| crystal | symmetry | system | functional | remark | result | observed |
|---|---|---|---|---|---|---|
| hexagonal close-packed Mg | - | - | DFT-PBEsol | without LO-TO splitting | highest optical phonon frequency at Γ 261 1/cm | highest zone-centre phonon 7.23 THz (hcp, 290 K, Γ3+ mode, from force-constant fit to measured phonon data) |
| PaTe3 | Cmcm | - | rev-vdW-DF2 | - | net spin moment 0.00 Bohr magnetons per atom | - |
| ZrHg3SiTe | P4/nmm | - | r2SCAN, for the best-conducting or the mean polarisation | - | lowest plasmon energy for the electric field along the most conductive direction or averaged over directions 13.46 eV | - |
| AlGeSe | R-3m | - | DFT (r2SCAN) | - | electron effective mass in the lightest direction 0.50 mₑ; electron effective mass in the heaviest direction 0.64 mₑ; electron density-of-states effective mass 1.70 mₑ; vertical energy gap from the conduction band edge to the next band up 0.36 eV; closest approach in energy of the next band to the lowest conduction band in the vicinity of the CBM 0.24 eV; hole effective mass in the lightest direction 0.27 mₑ | - |
| berndtite (S2Sn) | P-3m1 | -1% biaxial strain in the (0001) plane | PBE+D3(BJ) | - | volume 22.2 Å³ per atom | - |
| AsBrSn | P3m1 | - | r2SCAN+rVV10 | - | volume 31.8 Å³ per atom | - |
| Nb3S6Y | Cm | - | DFT (r2SCAN) | - | volume 20.0 Å³ per atom | - |
| Cs4AgAu3 | P4/mmm | - | DFT (r2SCAN) | - | theoretical electronic band gap 0.16 eV | - |
| K2Ag2SnTe4 | Fmm2 | - | r2SCAN+rVV10 | - | potential well depth ΔE of the polar state 38.7 meV/atom; polarisation reversal barrier 38.7 meV/atom | - |
| LiCaN | Pnma | - | hybrid DFT (HSE06) | - | net spin moment 0.00 Bohr magnetons per atom | - |
| NbRu3Ta2 | P4/mmm | - | PET-OMAD-S (machine-learned potential) | - | volume 15.6 Å³ per atom | - |
| AlF6Na3 | Fm-3m | - | SCAN | - | theoretical electronic band gap 6.95 eV | - |
| tetragonal O3SrTi | I4/mcm | - | an independent-particle absorption spectrum (r2SCAN, shifted to HSE06's gap) | - | double refraction for 589 nm light 0.001; optical constant n at 589 nm 2.32; theoretical absorption onset offset E_onset − E_g 0.34 eV | O3SrTi (Pm-3m): refractive index 2.49 (average index); O3SrTi (phase not stated): size of the birefringence 0.001 (single crystal, 99% 18O-substituted, ferroelectric, approximate low-temperature maximum, zero field, rotating analyzer) |
| BiCl2CuS | Cmc21 | - | hybrid DFT (HSE06) | - | theoretical min. direct gap 1.67 eV; mass density 5.53 g cm⁻³; energy relative to competing phases 27 meV/atom | BiCl2CuS (orthorhombic Cmcm): band gap 1.25 eV (powder, UV-vis-NIR diffuse reflectance) |
| Ba5PdPb4 | P-1 | - | DFT (r2SCAN) | - | net spin moment 0.00 Bohr magnetons per atom | - |
| Cs3F6Mo | R-3m | - | DFT-PBE | - | theoretical min. direct gap 1.15 eV | - |